Simulation summary

According to DFT-PBEsol, K2GaAlO4 in P2/m has a V/N of 11.6 A^3/atom.
At the rev-vdW-DF2 level, 1T-TaS2 in P-3m1 shows a V/N of 19.1 A^3/atom. Experiment gives TaS2 (Fmm2) a volume of 35.06 Å³/atom (diffraction).
At the DFT-r2SCAN level, the calcium nickel silicide CaNi4Si2 in I4/mcm shows a V/N of 13.3 A^3/atom.
According to r2SCAN+U, T′-Nd2CuO4 in I4/mmm has a V/N of 13.7 A^3/atom. Experiment gives it a volume of 13.57 Å³/atom (293 K, diffraction).
At the WC level, the scandium germanide ScGe in Cmcm shows a V/N of 18.7 A^3/atom.
At the r2SCAN+rVV10 level, NaAgHfCl6 in P-31c shows a V/N of 25.1 A^3/atom.
At the DFT-r2SCAN level, the strontium iridium gold antimonide Sr2Ir3AuSb4 in P-4m2 shows a V/N of 22.9 A^3/atom.
At the DFT-r2SCAN level, the Cu-Au-Be compound Cu3AuBe4 in R3 shows a V/N of 10.6 A^3/atom.
At the PET-OMAD-S (machine-learned potential) level, hexagonal close-packed Rh shows a V/N of 13.5 A^3/atom. Experimentally, Rh (Fm-3m) has a volume of 13.75 Å³/atom (diffraction).
At the DFT-r2SCAN level, the cerium nickel silicide CeNiSi in I41md shows a V/N of 18.9 A^3/atom.
At the SevenNet-l3i5 (machine-learned potential) level, LuBaO6Br in P312 (external pressure of 6 GPa) shows a V/N of 15.3 A^3/atom.
According to N12, Hf5Zn3 in P4/mmm has a V/N of 18.7 A^3/atom.
According to r2SCAN+rVV10, AgAuO3 in C2 has a V/N of 12.7 A^3/atom.
According to r2SCAN+U, weberite GaCuNa2F7 has a V/N of 12.2 A^3/atom.
According to DFT-r2SCAN, the sodium nickel neptunium sulfide NaNiNpS3 in Cmcm has a V/N of 21.3 A^3/atom.
According to r2SCAN+rVV10, the sodium lead bismuth bromide NaPb2BiBr8 in P2/m has a V/N of 34.4 A^3/atom.
At the SevenNet-l3i5 (machine-learned potential) level, the Ca-Y-Cd compound CaYCd2 in Fm-3m shows a V/N of 27.1 A^3/atom.
At the DFT-r2SCAN level, a substitutionally disordered alloy of Zn0.625Mg0.375GeAs2 in I-42d shows a V/N of 23.3 A^3/atom.
At the DFT-PBEsol level, AlGa3SiO8 in Cm shows a V/N of 10.2 A^3/atom.
According to DFT-r2SCAN, the strontium magnesium phosphide SrMg5P4 in P-3m1 has a V/N of 21.3 A^3/atom.
At the PET-OMat-S+D3(BJ) (machine-learned potential) level, Nb3TaAs2P2 in Cm ((001)-plane biaxial strain: +2.25%) shows a V/N of 16.8 A^3/atom.
At the DFT-r2SCAN level, Ba2MgGa3 in Cm shows a V/N of 27.7 A^3/atom.
According to DFT-r2SCAN, the Sc-Pd-Zn compound Sc2PdZn16 in R3m has a V/N of 14.9 A^3/atom.
At the DFT-PBEsol level, TaNb2SiC4 in P3m1 shows a V/N of 13.0 A^3/atom.
At the MACE-MPA-0 (machine-learned potential) level, Ta5CN4 in R-3m (external pressure of 3 GPa) shows a V/N of 10.9 A^3/atom.
According to DFT-PBEsol, Sr3Na3AsSb2 in P-62m has a V/N of 29.7 A^3/atom.
According to DFT-r2SCAN, Pt4Ni3Sn in I4/mmm (spins alternating (100) planes) has a V/N of 14.1 A^3/atom.
According to DFT-r2SCAN, the Ti-Mn-Ir compound TiMnIr6 in P-6m2 has a V/N of 14.1 A^3/atom.
At the DFT-r2SCAN level, the titanium oxide TiO2 in C2/m shows a V/N of 11.7 A^3/atom. Measurements on TiO2 (P42/mnm) find a volume of 10.38 Å³/atom (diffraction).
According to MACE-MPA-0 (machine-learned potential), Zr2FeRh in Cmmm has a V/N of 16.9 A^3/atom.
At the DFT-r2SCAN level, the Ti-Co-Cu compound Ti2Co3Cu2 in R3m shows a V/N of 12.7 A^3/atom.
At the DFT-HSE06 level, Ir2SbAsTe2 in Pm shows a V/N of 21.6 A^3/atom.